First-principles data

hybrid DFT (HSE06) gives F incorporated on the O sublattice (FO) in novgorodovaite (Ca$_{2}$(C$_{2}$O$_{4}$)Cl$_{2}$·2H$_{2}$O) (site 4h at 0 0.19 0.5) a (1+/1-) thermodynamic transition level above the valence band edge of 3.24 eV and a (1+/1-) thermodynamic transition level below the conduction band edge of 2.02 eV.
Experiment gives Nb2CaO6 (Pbcn) a formation enthalpy of -2664 kJ/mol (powder, 298.15 K). hybrid DFT (HSE06) predicts that Nb$_{2}$CaO$_{6}$ in Pbcn has a heat of formation of -3.0 eV per atom.
DFT (r2SCAN) predicts that MoCoP in Pnma has a logarithmic volume derivative of the magnetic moment of 9.89 and a bulk modulus of 264 GPa.
r²SCAN+D3(BJ) gives a freestanding sheet of LaH$_{2}$I in P$\bar{3}$m1 (2 layers) a cleavage energy E$_{cl}$ of 0.2 J m⁻².
PBEsol+DMFT predicts that Au incorporated on the Fe sublattice (AuFe) in alpha′-FeCo (1 in 16) has a maximum long-time d-shell magnetic moment in the paramagnetic phase of 2.398 μB and an instantaneous d-shell moment (maximum over sites) of 2.667 μB.
DFT (PBEsol) predicts that AgK$_{3}$Rb$_{2}$O$_{2}$Te in Pmm2 (+3% biaxial strain in the (100) plane) has a cell volume per atom of 32 Å^3/atom.
DFT (r2SCAN) gives IrTaHf$_{2}$ in P4/mmm a ρλ along the worst axis of 24.6 ×10⁻¹⁶ Ω m².
r²SCAN+U gives TaCrLaCaO$_{6}$ in Pc a V$_{zz}$ at the Ca nucleus of 1.91 ×10²¹ V/m², a Ca quadrupolar asymmetry parameter η$_{Q}$ of 0.79, a Ca NQCC (absolute value) of 1.88 MHz, a maximum calcium nuclear quadrupole resonance (NQR) frequency of 0.377 MHz, a V$_{zz}$ at the La nucleus of -10.3 ×10²¹ V/m² and a La quadrupolar asymmetry parameter η$_{Q}$ of 0.81.
r²SCAN+rVV10 gives face-centered cubic Pt(111) on body-centered cubic Nb(110) a separation work of 5.57 J m⁻², a shortest interfacial contact distance of 2.52 Å and a contact potential V$_{c}$ of 0.999 eV.
DFT (r2SCAN) predicts that AmHfB$_{2}$O$_{6}$ in R$\bar{3}$c has a depth of the other spin channel's band edge below the valence band maximum of 4.51 eV and an absolute difference between majority- and minority-spin CBM energies of 0.22 eV.
DFT (r2SCAN) predicts that Ga$_{7}$ZnBa$_{2}$ in P$\bar{4}$m2 has a V$_{zz}$ at the Ba nucleus of 4.16 ×10²¹ V/m², a Ba quadrupolar asymmetry parameter η$_{Q}$ of 0.59, a Ba NQCC (absolute value) of 23.7 MHz, a maximum barium nuclear quadrupole resonance (NQR) frequency of 12.5 MHz, a V$_{zz}$ at the Zn nucleus of -3.99 ×10²¹ V/m² and a Zn quadrupolar asymmetry parameter η$_{Q}$ of 0.00.
r²SCAN+rVV10 shifted to the HSE06 gap predicts that RbCsSiTe$_{3}$ in C2/m has a calculated optical absorption onset relative to E$_{g}$ of 0.51 eV, a lowest photon energy with direct absorption coefficient α$_{dir}$ ≥ 10 μm⁻¹ of 3.12 eV, a direct contribution to the absorption coefficient at 589 nm of 0.86 per μm and a maximum theoretical PV efficiency for a 0.5-micrometer-thick absorber (direct absorption only) of 14.7 %.
PET-MAD-S 1.6 (machine-learned potential) gives RbCsTeF$_{6}$ in P3 a lowest optical-branch frequency at the BZ center (negative for an imaginary mode) of 48.43 cm⁻¹.
DD-PBE0 predicts that KLaSTe in R3m has a calculated minimum direct band gap of 3.186 eV.
HSE06 with spin–orbit coupling gives PdSnSe4 in C2/m a 300 K intrinsic carrier concentration of 3e+16 cm⁻³, a 600 K intrinsic carrier concentration of 2.3e+18 cm⁻³ and a 900 K intrinsic carrier concentration of 1.3e+19 cm⁻³.
DFT (PBEsol) gives Bi$_{2}$Ba$_{2}$O$_{5}$ in P2$_{1}$/c a lowest optical-branch frequency at the BZ center (negative for an imaginary mode) of 41.14 cm⁻¹.
DFT (r2SCAN) gives Ir$_{9}$NbZr$_{2}$ in P4/mmm a PDOS(E$_{F}$) of zirconium 4d orbitals per eV per atom of Zr of 0.19, a PDOS(E$_{F}$) of niobium 4d orbitals per eV per atom of Nb of 0.23 and a PDOS(E$_{F}$) of iridium 5d orbitals per eV per atom of Ir of 0.50.
hybrid DFT (HSE06) gives Mn$_{2}$Sr$_{4}$O$_{7}$ in P2$_{1}$/c a calculated minimum direct band gap of 3.67 eV.
DFT (r2SCAN) gives stillwellite-type CaBPO$_{5}$ a B NQCC (absolute value) of 0.891 MHz, a maximum boron nuclear quadrupole resonance (NQR) frequency of 0.514 MHz, a V$_{zz}$ at the P nucleus of 5.13 ×10²¹ V/m² and a P quadrupolar asymmetry parameter η$_{Q}$ of 0.91.
HSE06 with spin–orbit coupling predicts that the GaAs/Zn$_{0.875}$Cd$_{0.125}$Se heterojunction grown on GaAs(110) (remark: this method failed a lab check: barrier for electrons) has a conduction band offset of Zn$_{0.875}$Cd$_{0.125}$Se with respect to GaAs of -0.035 eV.
r²SCAN+U gives CaFeVP$_{4}$O$_{14}$ in P1 a distance to the convex hull of 19 meV/atom and a density ρ of 3.12 g/cc.
DFT (r2SCAN) predicts that ZnCuIrSr in R3m (-0.5% uniaxial strain along [1-100]) has a cell volume per atom of 21 Å^3/atom.
r²SCAN+rVV10 shifted to the HSE06 gap predicts that C16H12Cl2N2S3 in C2/c has a n(0) of 1.87, an electronic part of the relative permittivity (ε$_{el}$) of 3.50, a real part of the complex refractive index at 589 nm of 1.93, an optical anisotropy Δn in the long-wavelength limit of 0.037, a birefringence Δn at 589 nm of 0.061 and a ν$_{d}$ of 19.
DFT (r2SCAN) gives interstitial Ag in NbGe in P213 a binding energy of a single interstitial Ag atom of -3.13 eV, a volume occupied by a single inserted Ag atom of 21.3 Å^3 and a total magnetic moment of the cell with one extra Ag atom relative to the pristine cell of 0.00 μB.
DFT (r2SCAN) predicts that Ir$_{2}$Ni$_{5}$Cr in Pbam has a heat of formation of 0.0 eV per atom.
DFT (r2SCAN) predicts that CoFe$_{7}$ in P4/mmm has a mean onsite force constant of the iron atoms of 178 N/m and a mean onsite force constant of the cobalt atoms of 184 N/m.
r²SCAN+D3(BJ)+SOC gives SrBaS$_{2}$O$_{8}$ in R$\bar{3}$ (at 10 GPa) a cell volume per atom of 12 Å^3/atom.
DFT (r2SCAN) gives BeHoKF$_{6}$ in P2$_{1}$/m (at 300 K) a size of cubic forces relative to harmonic forces in per cent for classical thermal motion of 19, a four-phonon percentage of the total scattering rate of heat-carrying phonons of 27 and a tunnelling contribution as a percentage of thermal conductivity of 32.
DFT (r2SCAN) gives AlGa$_{2}$Zr$_{2}$ in Fdd2 an average volume of zirconium atoms by Bader partitioning of 16.3 Å^3, an average volume of gallium atoms by Bader partitioning of 21.7 Å^3 and an average volume of aluminum atoms by Bader partitioning of 14.3 Å^3.
DFT (r2SCAN) gives Cr$_{4}$NbSc in F$\bar{4}$3m a nearest-neighbour Cr–Cr distance of 2.51 Å, a first-neighbor distance r(Nb–Cr) of 2.94 Å and a first-neighbor distance r(Sc–Cr) of 2.94 Å.
rVV10 predicts that a freestanding sheet of BiSb$_{2}$Te$_{4}$ in R$\bar{3}$m (1 layer) (remark: doubtful: differences from other cells or methods may come from unequal k-meshes, smearings or other settings) has a cleavage energy E$_{cl}$ of 0.5 J m⁻².
DFT (r2SCAN) gives Bi$_{2}$Sr$_{2}$O$_{2}$Se$_{3}$ in C2/m (at 600 K) a v$_{median}$ of heat carriers along the axis of largest κ of 1.3 km s⁻¹ and a median relaxation time of heat-carrying phonons along the highest-κ direction of 1.7 ps.